With r²SCAN, we obtain for triclinic NaNpTe2O8 (space group P-1) a calculated minimum vertical gap between the valence and conduction bands of 0.86 eV and a calculated energy gap including spin-orbit interaction of 0.76 eV.
Calculations on Al on Zn's site in BaZnGaF7 (space group P21/c) with r2SCAN with HSE06 band edges yield a ZPL (h⁺ capture at q = 0) of 6.03 eV, an E_rel (h⁺ capture at q = 0) of 2.73 eV, a mean phonon energy Eph for capture of a hole by the 0 charge state of 45 meV, a lower limit of the Huang-Rhys parameter for hole capture at q = 0 of 60.9, a classical barrier ΔEb for non-radiative hole capture in the 0 charge state of 1.00 eV and a peak emission energy Eem for hole capture at charge 0 (if radiative) of 3.30 eV.
When SiC (6-layer polytype, P63mc) is measured, the band gap is 3.02 eV (optical). When SiC (cubic, F-43m) is measured, the smallest direct gap is 6.0 eV (300 K). With QSGW with the vertex, we obtain for orthorhombic carborundum (space group Pbca) a vertex-corrected QSGW band gap of 4.10 eV and an Eg^dir (QSGW + vertex) of 4.47 eV.
Calculations on cubic Ni5Se8 (space group F-43m) with r²SCAN yield a K0 of 72 GPa.
With r²SCAN, we obtain for BaTaO3 (space group Pm-3m) a density ρ of 8.88 g/cm³, an energy above the convex hull of competing phases of 40 meV/atom, an E_coh of 6.85 eV per atom and a Fermi-level density of states of 0.23 per eV per atom.
With r2SCAN+rVV10, we obtain for rhombohedral PbEu2I6 (space group R-3m) a valence band edge splitting ΔEv between spin channels of 2.37 eV and an opposite-spin CBM relative to the overall CBM of 0.00 eV.
With r²SCAN, we obtain for tetragonal ScMg2Ga (space group P4/mmm) a colour parameter L* of 79, a CIELAB a* of 0.00, a b* (CIELAB color) of 2 and a chroma in the CIE L*a*b* colour space of 2.
Calculations on amorphous Hf75Sc20Si5 oxynitride with 50% N with r2SCAN+rVV10 (remark: a learned potential made the glass) yield a dielectric constant (electronic part) of 5.86 and a relative permittivity εr (static) of 24.9.
With r²SCAN, we obtain for rhombohedral Mg2Ni3Ge2 (space group R3m) a bare intraband plasma frequency ħω_p of 4.88 eV, a minimum unscreened plasma energy over polarizations of 4.23 eV, a lowest plasmon energy of 16.65 eV, a LSPR quality factor −ε′/ε″ (λ = 633 nm) of 0.32, a percentage of solar radiation absorbed by an opaque slab of 41 % and a T_vis of a 10 nm film of 43 %.
With r²SCAN, we obtain for Y10RuAg3 (space group P63/mmc) an electronic DOS at the Fermi energy of 0.87 per eV per atom.
With r²SCAN, we obtain for LaZrPd4Al2 (space group P-6m2) a calculated band gap of 0.00 eV.
With r²SCAN, we obtain for trigonal ordered Ga0.5Al0.5N (space group P3m1) a mean linear expansion coefficient α at 100 K of 0.4 ppm/°C, a mean linear expansion coefficient α at 200 K of 1.9 ppm/°C, a mean linear expansion coefficient α at 300 K of 3.4 ppm/°C, a mean linear expansion coefficient α at 400 K of 4.3 ppm/°C, a mean linear expansion coefficient α at 500 K of 4.8 ppm/°C and a mean linear expansion coefficient α at 700 K of 5.4 ppm/°C.
With mBEEF, we obtain for Ti2Ru (space group Cmcm) a DOS within ~0.4 eV of EF of 0.742 states/eV per atom.
Calculations on tetragonal praseodymium oxide iodide (space group P4/nmm) with r2SCAN+rVV10 yield a one-dimensional rms displacement of Pr atoms at 0 K of 0.033 Å, a one-dimensional rms displacement of O atoms at 0 K of 0.055 Å and a one-dimensional rms displacement of I atoms at 0 K of 0.043 Å.
Experiment gives LiNbO3 (R3c) a band gap of 3.9 eV. Calculations on ilmenite-type lithium metaniobate with HSE06 yield a calculated band gap of 5.61 eV.
As measured, MgSnO3 (phase not stated) has an optical gap of 3.38 eV (film, direct allowed, spray-deposited from 1:1 Mg:Sn solution, annealed at 500 C, Tauc plot). Calculations on monoclinic magnesium metastannate (space group C2/m) with HSE06 yield a calculated band gap of 3.88 eV.